## Pt₂YLi₃ in P3̄m1, no. 164
r2SCAN results
compression modulus: 68 GPa

## Au₂CaSrGe₂ in P3̄m1, no. 164
r2SCAN results
compression modulus: 62 GPa

## Ta6S in P-1
r2SCAN results
compression modulus: 206 GPa

## Bi4CoFe3O12 in P1
r2SCAN+U results
compression modulus: 111 GPa

## Pt3In2Cu in P-3m1
PET-OMAD-S (machine-learned potential) results
compression modulus: 162 GPa

## CuInSrS₃ in Cmcm, no. 63
r2SCAN results
compression modulus: 60 GPa

## Al₂CTe in I4̄2d, no. 122
r2SCAN results
compression modulus: 96 GPa

## Y5Bi4S in I4/m
r2SCAN+rVV10 results
compression modulus: 65 GPa

## BaRhCoAs2 in I-4m2
PBEsol results
compression modulus: 85 GPa

## C₆H₁₆I₄N₂Pb in P2₁/c, no. 14
r2SCAN+rVV10 results
compression modulus: 14 GPa

## RhSm₃ in Pnma, no. 62
r2SCAN results
compression modulus: 50 GPa

## AlMo₂ in P3̄m1, no. 164
HSE06 results
compression modulus: 225 GPa

## PtRhCo in I4mm, no. 107
r2SCAN results
compression modulus: 239 GPa

## AlPdZr₄ in I422, no. 97
r2SCAN results
compression modulus: 116 GPa

## Fe₄VHf in F4̄3m, no. 216
r2SCAN results
compression modulus: 149 GPa

## SnSr₆O₈ in Fm3̄m, no. 225
r2SCAN results
compression modulus: 92 GPa

## ordered Ge₀.₂Si₀.₈ in Imma, no. 74
PET-OMAD-S (machine-learned potential) results
compression modulus: 83 GPa

## Ir₃CoU₂ in P6₃/mmc, no. 194
r2SCAN results
compression modulus: 193 GPa

## ordered Mg₀.₂Zn₀.₈Pd in P4/mmm, no. 123
r2SCAN results
compression modulus: 145 GPa

## IrNi₂YB in P4/mmm, no. 123
r2SCAN results
compression modulus: 178 GPa

## BiTa3O9 in P21/m
r2SCAN results
compression modulus: 120 GPa

## iron thiogallate (FeGa₂S₄) in I4̄, no. 82
r2SCAN results
compression modulus: 48 GPa

## BaSi4O9 in P321
r2SCAN results
compression modulus: 121 GPa

## RhHf₆As₂ in P6̄2m, no. 189
r2SCAN results
compression modulus: 146 GPa

## AlB2-type zirconium diboride in P6/mmm, no. 191
PBEsol results
compression modulus: 251 GPa
measured: bulk modulus = 240.1 GPa (single crystal, 300 K, rectangular parallelepiped resonance)

## full-Heusler FeCo₂Ge
r2SCAN results
compression modulus: 212 GPa

## FeMg₄O₅ in C2/m, no. 12
r2SCAN+U results
compression modulus: 159 GPa
measured: Mg0.8Fe0.2O (alloy, cubic B1 (rocksalt), high-spin, Fm-3m): bulk modulus = 158 GPa (300 K, synchrotron powder XRD in diamond-anvil cell)

## tetragonal germanium disulfide in I4̄2d, no. 122
r2SCAN results
compression modulus: 24 GPa
measured: GeS2 (amorphous): bulk modulus = 13.5 GPa

## Ni₂BiBP₂O₁₀ in P2₁/m, no. 11
r2SCAN+U results
compression modulus: 121 GPa

## Sc₃Ca₂N₄ in R3̄m, no. 166
PBEsol results
compression modulus: 92 GPa

## Ga₂Ag₇Mg₃ in I4/mmm, no. 139
r2SCAN results
compression modulus: 83 GPa

## PtAg8 in I4/mmm
PBEsol results
compression modulus: 133 GPa